Calculated properties

NaEuPt2P2 (P63/mmc) by r²SCAN → V/N 20.3 A^3/atom
half-Heusler TaIrGe by r²SCAN → V/N 17.9 A^3/atom
ZrCo4Rh5 (P4/m, no. 83) by r²SCAN → V/N 13.6 A^3/atom
La10Ge4N3 (I4/mmm, no. 139) by r²SCAN → V/N 26.3 A^3/atom
PtHf2S5 (P-1, no. 2) by r2SCAN+rVV10 → V/N 22.3 A^3/atom
Pb2Sn2SeSTe2 (Pm, no. 6) by N12 → V/N 29.9 A^3/atom
Y3CuO6 (P-1, no. 2) by LDA → V/N 12.3 A^3/atom
ZrTa2Al4 (I4/mmm) by EAM (force field) → V/N 18.3 A^3/atom
PtPdHgIn (Pmmm, no. 47), pressure: 4 GPa by SevenNet-l3i5 (machine-learned potential) → V/N 17.6 A^3/atom
La6Ga2NF (Fm-3m) by r2SCAN+rVV10 → V/N 25.4 A^3/atom
MgZn2SSe2 (Cmc21) by PET-OMat-S (machine-learned potential) → V/N 23.5 A^3/atom
HfCo3Si2 (C2/m, no. 12) by r²SCAN → V/N 12.6 A^3/atom
Bi2IrSe4Cl (C2/m) by r2SCAN+rVV10 → V/N 23.9 A^3/atom
CaIrGe2 (Immm, no. 71) by r²SCAN → V/N 19.4 A^3/atom
Cu3VS3Se (R3m, no. 160), uniaxial strain ∥ [11-20]: +0.75% by r2SCAN+SOC → V/N 20.0 A^3/atom
baddeleyite-type TiO2 by HSE06+D3 → V/N 9.3 A^3/atom; vs experiment: volume = 8.68 Å³/atom (diffraction)
Sn2Ge2SSe2Te (Pmm2) by r²SCAN → V/N 26.4 A^3/atom
Au2HgGeTeSSe2 (P1, no. 1) by r²SCAN (remark: doubtful: it relaxed to a cell whose proportions differ from the given one's by over 8%) → V/N 27.1 A^3/atom
MgSn3 (I4/mmm) by PBEsol → V/N 25.0 A^3/atom
YMnTe3 (P4/nmm, no. 129) by r2SCAN+rVV10 → V/N 28.9 A^3/atom
Sc3NiIr2 (P-3m1, no. 164) by r²SCAN → V/N 16.3 A^3/atom
NiSO4 (Cmcm, no. 63) by revPBE → V/N 11.6 A^3/atom; vs experiment: volume = 10.68 Å³/atom (diffraction)
NiPt5Cu4 (P4/mmm, no. 123) by PBEsol → V/N 13.2 A^3/atom
La3Zn3Si2Ge (R32, no. 155) by optB88-vdW → V/N 23.3 A^3/atom
C15 YIr2 (Fd-3m, no. 227) by r2SCAN+D4 → V/N 17.7 A^3/atom; vs experiment: volume = 17.58 Å³/atom (diffraction)
Ca2RuRh3Si4 (P-4m2, no. 115) by r²SCAN → V/N 16.7 A^3/atom
SrEu(CN2)I2 (Cm, no. 8) by r²SCAN → V/N 29.1 A^3/atom
CrMn3N (Pmn21) by r²SCAN → V/N 12.4 A^3/atom
P4S9 (P21/c, no. 14), uniaxial strain ∥ [100]: +1% by r2SCAN+D4 → V/N 25.3 A^3/atom; vs experiment: unstrained P4S9 (P21/c): volume = 25.03 Å³/atom (diffraction)
D022 TiAl3 (I4/mmm, no. 139) by HISS → V/N 15.5 A^3/atom
La2MgPt4Zn3 (P-4m2, no. 115) by r²SCAN → V/N 19.6 A^3/atom
NaGdSe2 (R-3m, no. 166) by r²SCAN → V/N 26.0 A^3/atom